DFT results

Within PW91, InAlSb2 (P3m1) is found to have a hole mass (harmonic mean over directions) of 0.086 m_e.
Within rev-vdW-DF2, SnClF₃ (I4mm) is found to have a volume of 20 Å³/atom.
Within PBEsol, CaF2-type nickel disilicide (+4.5% [001]/[110] shear strain) is found to have a mean distance to the nearest neighbour of 2.308 Å, a shortest distance from Ni to its first shell of neighbours of 2.308 Å and a longest distance from Ni to its first shell of neighbours of 2.359 Å.
Zn₃STe₂ (I-4m2) was studied in PET-MAD-S 1.6+D3(BJ) (machine-learned potential), where its lowest optical phonon at the zone centre (negative if imaginary) equals 56.48 cm⁻¹.
Within r²SCAN+rVV10, HfSnS₃ (Pnma) is found to have a mean voltage with Li down to 0.05 V of 0.92 V, a capacity for Li down to 0.05 V of 664 mAh/g and a change of volume with Li down to 0.05 V of 109 %.
Within PBE, TiNiAs (Pnma) is found to have an energy of formation of -0.8 eV/atom.
fcc lead was studied in EAM (force field), where its volume equals 30 Å³/atom. When it is measured, the volume is 30.32 Å³/atom (diffraction).
Within r2SCAN, TiMoS₂ (P-6m2) is found to have an energy of formation of -1.0 eV/atom.
Within r²SCAN, of the electrons alone, ZrIrBi (F-43m) is found to have a refractive index of 4.281 and a birefringence of 0.000.
Within LDA, the (001) facet of Ni₂Cu₅ (C2/m) (t_film = 14.9 Å) is found to have a density of states within about 0.2 eV of the Fermi level of 0.633 states/eV per atom.
2H-molybdenum diselenide was studied in r²SCAN+D4, where its calculated excess of a free layer's least direct gap over its band gap equals 0.00 eV, its depth of a free layer's highest filled level below the vacuum's equals 5.55 eV, its step in the vacuum level across a free layer equals 0.00 eV, its calculated excess of a free layer's band gap over the crystal's equals 0.56 eV and its net moment of a free layer equals 0 μB per nm².
Within r2SCAN, CaPtSb (Pnma) is found to have a net moment of 0.0 μB/atom.
Within r²SCAN+rVV10, Ca₃GeSe₄ (Pmn2₁) is found to have a net moment of 0.0 μB/atom.
InSb₂O₆ (P-31m) was studied in PBEsol, where its calculated band gap equals 0.0 eV.
Within PET-OMat-S (machine-learned potential), Ti2RuCu (P4mm) is found to have an energy of formation of -0.2 eV/atom.
Within r²SCAN+U fit to orders, Monte Carlo, MnPdF4 (P-421m) is found to have a Néel temperature by the fit to orders of 163 K.
Cs₂AgCrBr₆ (Fm-3m) was studied in r²SCAN+rVV10, where its density equals 4.94 g/cm³, its energy above competing phases equals 5 meV/atom and its cohesive energy equals 3.12 eV/atom.
UCr₄C₄ (I4/m) was studied in r2SCAN, where its density equals 8.39 g/cm³, its energy above competing phases equals -40 meV/atom, its cohesive energy equals 5.68 eV/atom and its states at Fermi level equals 0.37 per eV per atom.
CsNaS (P4/nmm) (at a pressure of 1 GPa) was studied in PBEsol, where its volume equals 28 Å³/atom. In experiments on CsNaS (P4/nmm) at ambient pressure, the volume is 30.43 Å³/atom (diffraction).
A neutral O vacancy defect (Vac_O) (site 3 of 3) in Rh₃IrO₈ (C2/m) (24-atom host supercell) was studied in SCAN, where its density of states within about 0.4 eV of the Fermi level equals 0.563 states/eV per atom.
Ca₂PI (R-3m) was studied in PET-OMAD-S (machine-learned potential), where its bulk modulus equals 34 GPa.
Within r²SCAN+rVV10, Ti₂TaCu₂ (I4/mmm) is found to have a net moment of 0.0 μB/atom.
RbYTe₂ (R-3m) was studied in PBEsol, where its elastic Debye temperature equals 189.9 K.
A free-standing 2D crystal of HfSSe (P-3m1) (N = 4 layers) was studied in SevenNet-l3i5+D3(BJ) (machine-learned potential), where its cleavage energy equals 0.4 J/m2.